DFT results

Bi4Ge3O12 (I-43d) by PBE0 (remark: of the electrons alone, at long wavelengths) => refractive index 1.96, refractive index anisotropy (Δn) 0.000 [observed: refractive index 2.15 (298 K)]
wolframite-type WMgO4 by HSEsol (remark: of the electrons alone, at long wavelengths) => refractive index 1.98, refractive index anisotropy (Δn) 0.180 [observed: refractive index 2.0478 (at 633 nm, middle principal value, prism coupler)]